{"formula": "tetragonal SnMg₂SiP₄", "sg": "No. 121", "xc": "r2SCANh", "formation energy [eV per atom]": -0.4}
{"formula": "tetragonal W₂VTa", "sg": "No. 123", "xc": "PBE", "formation energy [eV per atom]": 0.0}
{"formula": "Na5NbO5", "sg": "C2/c", "xc": "r2SCAN", "volume [Å³ per atom]": 14, "measured": "volume = 13.87 Å³/atom (diffraction)"}
{"formula": "tetragonal Au₄NF", "sg": "No. 119", "xc": "PBEsol", "theoretical band gap [eV]": 0.0}
{"formula": "trigonal TiHf₂C₃", "sg": "No. 164", "xc": "PBEsol", "formation energy [eV per atom]": -0.9}
{"formula": "Sb in Si(001) under H at Δμ = −0.28 eV", "xc": "VASP (PBE)", "surface energy [J/m²]": 0.538, "clearing potential [eV]": -0.947, "mean surface stress [N/m]": 0.485, "distance to a phase boundary [eV]": 0.16, "segregation energy [eV]": -1.31}
{"formula": "GeC", "sg": "R-3m", "case": "-2.4% biaxial strain in the (0001) plane", "xc": "MACE-MPA-0 (machine-learned potential)", "energy relative to the unstrained cell [meV/atom]": 19.22, "mean in-plane stress, positive in tension [GPa]": -10.33}
{"formula": "tetragonal MnLiP", "sg": "No. 131", "xc": "HSE06+D3", "net magnetic moment [μB per atom]": 0.0}
{"formula": "monoclinic TiSrGeO₅", "sg": "No. 15", "xc": "r2SCAN", "formation energy [eV per atom]": -2.9}
{"formula": "hexagonal Zr₂BiTlCl₄", "sg": "No. 187", "xc": "r2SCAN+rVV10", "volume [Å³ per atom]": 25}
{"formula": "L12 Ni₃Ge", "sg": "No. 221", "case": "+1.6% [111] uniaxial strain", "xc": "PBE", "volume [Å³ per atom]": 12}
{"formula": "orthorhombic ordered Ta₀.₅Nb₀.₅B₂", "sg": "No. 47", "xc": "r2SCAN", "density [g/cm³]": 9.57, "energy above competing phases [meV/atom]": 30, "cohesive energy [eV/atom]": 7.25, "states at Fermi level [per eV per atom]": 0.33}
{"formula": "cubic Pd₃MgH", "sg": "No. 221", "xc": "PET-OMAD, quasi-harmonic to first order, on a structure that the potential relaxed and DFT didn't", "mean linear thermal expansion at 300 K by a learned potential [10⁻⁶/K]": 15.7, "mean linear thermal expansion from 300 to 1000 K by a learned potential [10⁻⁶/K]": 18.0, "mean Grüneisen parameter at 300 K by a learned potential": 2.27, "thermal pressure coefficient at 300 K by a learned potential [MPa/K]": 6.50, "thermal expansion along a at 300 K by a learned potential [10⁻⁶/K]": 15.7, "thermal expansion along b at 300 K by a learned potential [10⁻⁶/K]": 15.7}
{"formula": "monoclinic In₂Na₃Cl₅", "sg": "No. 12", "xc": "PBE0@PBE", "theoretical band gap [eV]": 4.2}
{"formula": "tetragonal ULuCl₈", "sg": "No. 82", "xc": "r2SCAN+U", "formation energy [eV per atom]": -2.0}
{"formula": "ScPO4", "sg": "F-43m", "xc": "r2SCAN", "theoretical band gap [eV]": 5.8, "measured": "ScPO4 (I41/amd): optical gap = 7.0 eV (single crystal, excitonic)"}
{"formula": "monoclinic ordered Sc₀.₅Ga₀.₅N", "sg": "No. 8", "xc": "PBEsol", "elastic Debye temperature [K]": 519.4}
{"formula": "Ga-I", "case": "-0.5% [100] uniaxial strain", "xc": "PET-OMAD-S (machine-learned potential)", "volume [Å³ per atom]": 19, "measured": "unstrained Ga (Cmce): volume = 19.59 Å³/atom (diffraction)"}
{"formula": "D022 NbAl3", "sg": "I4/mmm", "case": "compare: elements", "xc": "LDA", "volume in LDA [Å³ per atom]": 15.30, "formation energy in LDA [eV per atom]": -0.434}
{"formula": "orthorhombic Tb₃NS₃", "sg": "No. 62", "xc": "r2SCAN", "formation energy [eV per atom]": -2.3}
{"formula": "cubic Sn₃ScSbTe₃", "sg": "No. 221", "xc": "r2SCAN+rVV10", "density [g/cm³]": 6.34, "energy above competing phases [meV/atom]": 144, "cohesive energy [eV/atom]": 3.53, "states at Fermi level [per eV per atom]": 0.59}
{"formula": "tetragonal FeRbF₃", "sg": "No. 123", "xc": "r2SCAN", "density [g/cm³]": 4.55, "energy above competing phases [meV/atom]": 10, "cohesive energy [eV/atom]": 4.28}
{"formula": "orthorhombic CsAsO₃", "sg": "No. 36", "xc": "r2SCAN", "volume [Å³ per atom]": 22}
{"formula": "rhombohedral BiLi₃Te₃", "sg": "No. 148", "xc": "r2SCAN+rVV10", "net magnetic moment [μB per atom]": 0.0}
{"formula": "Ag2GeS3", "sg": "Cmc21", "xc": "r2SCAN", "volume [Å³ per atom]": 22, "measured": "volume = 22.06 Å³/atom (diffraction)"}
{"formula": "trigonal Mg₂CaAs₂", "sg": "No. 164", "xc": "HSE06", "net magnetic moment [μB per atom]": 0.0}
{"formula": "rhombohedral SnInNi₃Se₂", "sg": "No. 166", "xc": "r2SCAN", "net magnetic moment [μB per atom]": 0.0}
{"formula": "trigonal ordered GaTe₀.₅Se₀.₅", "sg": "No. 156", "case": "atomically thin sheet, N = 4 layers", "xc": "MACE-MPA-0+D3(BJ) (machine-learned potential)", "cleavage energy [J/m²]": 0.4}
{"formula": "ordered AlSe₀.₅S₀.₅", "case": "atomically thin sheet, bilayer, 0° twist, Se at the hollow site", "xc": "SevenNet-l3i5+D3(BJ) (machine-learned potential)", "binding energy of the two layers [J/m²]": 0.206}
{"formula": "orthorhombic ordered W₀.₅Mo₀.₅Te₂", "sg": "No. 31", "xc": "LDA", "remark": "doubtful: it includes the strain energy of another functional's geometry", "formation energy [eV per atom]": -0.2}
{"formula": "rhombohedral InLu₃Ge₄O₁₄", "sg": "No. 166", "xc": "r2SCAN", "theoretical least direct gap [eV]": 3.49}
{"formula": "rhombohedral Sb₂Se₂Te", "sg": "No. 166", "case": "atomically thin sheet, N = 2 layers", "xc": "r2SCAN+D4", "cleavage energy [J/m²]": 0.3}